DFT results

* orthorhombic YFeO₃: a study of an altermagnet's splitting in HSE06 (with r2SCAN's k-mesh correction) (remark: from a coarse k-mesh) mean AM spin splitting at the HSE06 level 0.025 eV
* KPd2InTe4 (I-42m): r2SCAN mass density 5.86 g/cm^3, E_coh 3.01 eV per atom, density of states at the Fermi energy 0.29 per eV per atom
* trigonal B2 In1 Nb1 Ti1 (P3m1, trigonal), NSP calculation: PBE enthalpy of formation -0.7 eV per atom
* NaHSe (R3m), temperature: 300, carriers: holes, doping: 19: r2SCAN relative contribution of polar optical phonons to hole scattering in the pure crystal at 300 K 85 %, 1/τ_POP (holes, pure crystal, 300 K) 287.5 per ps, deformation potential E_def of the valence band 0.7 eV, ε_∞ used in AMSET 3.6
* orthorhombic Ba1 Bi1 Cl1 O2 (Cmcm, orthorhombic): r2SCAN+rVV10 mass density 6.39 g/cm^3, formation energy ΔE_cp relative to the most competing phases -62 meV/atom, E_coh 4.66 eV per atom
* trigonal Al2 C2 Hf3 W1 (P3m1, trigonal): r2SCAN elastic modulus C33 298.9 GPa, elastic modulus C44 130.6 GPa, Poisson's ratio (Hill) 0.201, polycrystalline P-wave velocity 5.514 km s⁻¹, aggregate shear-wave velocity V_S 3.374 km s⁻¹, elastic Debye temperature θ_D 444.7 K
* cubic Pd2 Sb1 Tm1 (Fm3̄m, cubic): r2SCAN mass density 11.05 g/cm^3, formation energy ΔE_cp relative to the most competing phases 115 meV/atom, density of states at the Fermi energy 0.27 per eV per atom
* LiAlSi2O6 (C2/c): r2SCAN mass density 3.17 g/cm^3, E_coh 6.18 eV per atom; vs experiment: density = 3.1 g/cm³ (alpha spodumene)
* 2H-CdI₂, (0001)-oriented surface: r2SCAN+rVV10 surface ionization energy (IE) calculated with a semilocal XC functional 6.58 eV, surface semilocal EA 3.83 eV
* trigonal Ba1 Bi2 O6 (P3̄1m, trigonal): r2SCAN mass density 6.87 g/cm^3, formation energy ΔE_cp relative to the most competing phases -20 meV/atom, E_coh 4.12 eV per atom
* monoclinic Sn1 Te4 Th1 Tl2 (C2/m, monoclinic): PBEsol, harmonic lowest zone-centre optic phonon wavenumber calculated with PBEsol (negative when imaginary) 37 cm-1, highest Γ-point phonon frequency without LO-TO splitting (PBEsol) 137 cm-1, PBEsol-calculated frequency of the lowest-lying cell-doubling phonon (negative for an unstable mode) 26 cm-1, most negative phonon frequency (PBEsol, 0 if no imaginary modes) 0 cm-1, highest phonon frequency calculated with PBEsol 150 cm-1, average phonon frequency (PBEsol) 74 cm-1
* cubic Mg1 Pt2 Sc1 (Fm3̄m, cubic): r2SCAN enthalpy of formation -1.1 eV per atom
* hexagonal Ag3 Sb1 Sn2 (P6₃/mmc, hexagonal): r2SCAN, from the optical spectrum intraband plasma energy ħω_p 6.68 eV
* FeMnPdNi (Pmmm): MACE-MPA-0 (machine-learned potential) elastic Debye temperature θ_D 407.6 K
* wurtzite CdSe (P6₃mc, hexagonal), under biaxial strain of -3% in the (0001) plane, other dimensions fixed: PBEsol electron effective mass m* 0.06 m_e; vs experiment: unstrained CdSe (wurtzite, P63mc): electron mass = 0.13 m_e (300 K)
* GaAs grown at 875 °C and anion share 0.5 with Mg and O doping concentrations of 10^16.6 and 10^17.2 cm⁻³: VASP (PBEsol) log₁₀ of the free-hole density n_h in cm⁻³ 16.50, common logarithm of the compensating charge per cubic centimetre 16.3, supersaturation expressed as a chemical potential difference 0.815 eV
* Ga2SnTe3 (R3m): r2SCAN calculated bandgap energy 0.8 eV
* GaSb containing 10^19 Zn atoms/cm³, grown at 450 °C and anion richness 0.5 (0 = anion-poor, 1 = anion-rich): HSE (33% exact exchange) defect energies in mass action (remark: in holes, at the solubility limit) base-10 logarithm of the doping limit per cm³ 20.30
* cubic Cu1 Ge1 Mn1 Ni1 (F4̄3m, cubic): r2SCAN largest site-resolved magnetic moment 3.73 Bohr magnetons, saturation magnetic polarisation J_s 0.96 T, magnitude of the spin polarization at the Fermi level 4 %, energy by which FM order is favored over the best competing order 52.8 meV per magnetic atom
* tetragonal Al1 Cu2 Li5 (P4̄m2, tetragonal), NSP calculation: PBE volume 15 Å3/atom
* rhombohedral I3 Y1 (R3̄, rhombohedral): r2SCAN+D4 enthalpy of formation -1.6 eV per atom; vs experiment: formation enthalpy = -599.3 kJ/mol (298 K)
* orthorhombic Na1 O3 Ta1 (Cmcm, orthorhombic): r2SCAN enthalpy of formation -2.9 eV per atom; vs experiment: Na1 O3 Ta1 (orthorhombic perovskite, Pnma): formation enthalpy = -1378 kJ/mol, or -2.856 eV/atom (powder, 298 K, oxide melt solution calorimetry with thermochemical cycle)
* trigonal As1 Te1 Y1 Zn1 (P3m1, trigonal): r2SCAN+rVV10 bulk modulus K 63 GPa
* wurtzite AlN (P63mc), at 5 GPa: GW (G0W0@PBE) calculated bandgap energy 5.9 eV; vs experiment: AlN (wurtzite, P63mc) at ambient pressure: band gap = 6.23 eV (direct)
* trigonal In1 N3 Sc2 (P3̄m1, trigonal): SCAN calculated bandgap energy 1.5 eV
* tetragonal Ni3 Pt1 Zn4 (I4/mmm, tetragonal): r2SCAN volume 12 Å3/atom
* CaF2 (Fm-3m): HSE06 calculated bandgap energy 9.4 eV; vs experiment: band gap = 12.0 eV (298 K)
* LaOBr (P4/nmm): r2SCAN calculated bandgap energy 4.3 eV; vs experiment: band gap = 5.35 eV (powder, diffuse reflectance)
* K3NaHfTe4 (Pnma): r2SCAN+rVV10 enthalpy of formation -1.1 eV per atom
* rhombohedral Mg1 Pt1 Sn1 (R3̄m, rhombohedral): r2SCAN solar absorptance of a flat surface 33 %, −ε_1/ε_2 at 633 nm 0.67, spectral reflectance at 633 nm 63 %, light transmittance τ_v of a layer of thickness 10 nm under daylight illumination 33 %, reflectivity difference ΔR between polarisations at λ = 633 nm 4 points, avg. imaginary dielectric constant from band-to-band transitions (800–2500 nm) 36.3
* A15 V₃Si (Pm3̄n, cubic): PBEsol mass density 5.985 g/cm^3, average distance from each atom to its closest neighbor 2.392 Å, cell length a 4.648 Å, average distance from the Si site to its 12 nearest neighbors 2.598 Å; vs experiment: density = 5.67 g/cm³ (A15, fast-neutron irradiated, hydrostatic weighing), a = 4.71 Å (A15, Cr3Si type)
* cubic In1 Te1 (Fm3̄m, cubic), at p = 8 GPa: r2SCAN volume 27 Å3/atom; vs experiment: In1 Te1 (Fm-3m) at ambient pressure: volume = 29.22 Å³/atom (diffraction)